crystal  symmetry  case  experimental value  method  result
B2C2Y  P4/mbm  -  shear modulus = 87 GPa (polycrystal), Young's modulus = 207 GPa (polycrystal)  PET-OMAD-S (machine-learned potential)  modulus of rigidity (Hill average) 132.8 GPa; VRH-averaged elastic modulus E 321.4 GPa; elastic stiffness constant C11 519.9 GPa; elastic stiffness constant C12 196.9 GPa; elastic stiffness constant C13 49.23 GPa; elastic stiffness constant C33 228.3 GPa
Cd2S3Zn  Imm2  -  -  DFT-PBEsol  modulus of rigidity (Hill average) 21.80 GPa; VRH-averaged elastic modulus E 58.99 GPa; Poisson's ratio (Hill) 0.353; aggregate compressional wave velocity VP 4.519 km s⁻¹; S-wave velocity of the polycrystalline material 2.156 km s⁻¹
VB2 (vanadium diboride)  P6/mmm  in the unit cell of TaB2  unstrained VB2 (P6/mmm): Young's modulus = 510 GPa  PET-OMat-S (machine-learned potential)  modulus of rigidity (Hill average) 137.6 GPa; VRH-averaged elastic modulus E 304.2 GPa; elastic stiffness constant C11 427.4 GPa; elastic stiffness constant C12 35.64 GPa; elastic stiffness constant C13 28.50 GPa; elastic stiffness constant C33 194.9 GPa
HgS2TeZn2  P3m1  -  -  Stillinger-Weber (force field)  modulus of rigidity (Hill average) 31.99 GPa; VRH-averaged elastic modulus E 85.31 GPa; elastic stiffness constant C11 147.3 GPa; elastic stiffness constant C12 72.63 GPa; elastic stiffness constant C13 54.57 GPa; elastic stiffness constant C33 118.3 GPa
beta-cristobalite silicon(IV) oxide  I-42d  -  SiO2 (amorphous): Young's modulus = 70 GPa (293 K), Poisson's ratio = 0.17 (glass), longitudinal speed of sound = 5.96 km/s (typical value for silica optical fibre); SiO2 (amorphous, fused quartz): shear modulus = 31 GPa (293 K)  DFT-PBEsol  modulus of rigidity (Hill average) 27.65 GPa; VRH-averaged elastic modulus E 57.66 GPa; ΔE relative to P3121 -3.96 meV atom⁻¹; Poisson's ratio (Hill) 0.043; aggregate compressional wave velocity VP 5.169 km s⁻¹
NOTiZr  R3m  -  -  SevenNet-0 (machine-learned potential)  modulus of rigidity (Hill average) 63.41 GPa; VRH-averaged elastic modulus E 173.0 GPa; elastic stiffness constant C11 310.4 GPa; elastic stiffness constant C12 192.9 GPa; elastic stiffness constant C13 170.1 GPa; elastic stiffness constant C33 249.4 GPa
NaLi5P2  P3m1  -  -  DFT-PBEsol  modulus of rigidity (Hill average) 27.23 GPa; VRH-averaged elastic modulus E 65.46 GPa; elastic stiffness constant C11 86.36 GPa; elastic stiffness constant C12 20.17 GPa; elastic stiffness constant C13 14.37 GPa
InN4ScY2  R-3m  -  -  PET-MAD-S 1.6 (machine-learned potential)  modulus of rigidity (Hill average) 104.6 GPa; VRH-averaged elastic modulus E 259.8 GPa; elastic stiffness constant C11 326.8 GPa; elastic stiffness constant C12 93.62 GPa; elastic stiffness constant C13 82.02 GPa; elastic stiffness constant C33 336.5 GPa
WC-type vanadium(III) nitride  P-6m2  -  VN (Fm-3m): shear modulus = 159 GPa (isotropic average); VN (cubic, Fm-3m): Young's modulus = 380 GPa (298 K)  PET-OMAD-S (machine-learned potential)  modulus of rigidity (Hill average) 257.5 GPa; VRH-averaged elastic modulus E 605.1 GPa; elastic stiffness constant C11 618.0 GPa; elastic stiffness constant C12 123.4 GPa; elastic stiffness constant C13 128.4 GPa; elastic stiffness constant C33 818.2 GPa
rock-salt potassium fluoride  -  -  shear modulus = 16.4 GPa (single crystal, Voigt-Reuss-Hill average of single-crystal constants), Young's modulus = 42.58 GPa (NaCl structure, polycrystal, 298 K, Voigt-Reuss-Hill average of single-crystal constants, from single-crystal elastic constants), C11 = 65.6 GPa (NaCl structure, single crystal, 298 K, adiabatic, ultrasonic), C12 = 14.6 GPa (NaCl structure, single crystal, 298 K, adiabatic, ultrasonic), C44 = 12.5 GPa (cubic, single crystal, 298 K), Poisson's ratio = 0.28  DFT-PBEsol  modulus of rigidity (Hill average) 18.41 GPa; VRH-averaged elastic modulus E 46.83 GPa; elastic stiffness constant C11 72.74 GPa; elastic stiffness constant C12 15.03 GPa; elastic stiffness constant C44 13.51 GPa; Poisson's ratio (Hill) 0.272
chalcopyrite lithium gallium ditelluride  I-42d  -  -  DFT-PBEsol  modulus of rigidity (Hill average) 12.40 GPa; VRH-averaged elastic modulus E 32.63 GPa; elastic stiffness constant C11 40.68 GPa; elastic stiffness constant C12 20.07 GPa; elastic stiffness constant C13 25.89 GPa; elastic stiffness constant C33 41.47 GPa
rock-salt lanthanum monosulphide  -  -  -  PET-OMAD-S (machine-learned potential)  modulus of rigidity (Hill average) 29.36 GPa; VRH-averaged elastic modulus E 80.35 GPa; elastic stiffness constant C11 200.1 GPa; elastic stiffness constant C12 52.34 GPa; elastic stiffness constant C44 14.03 GPa; Poisson's ratio (Hill) 0.368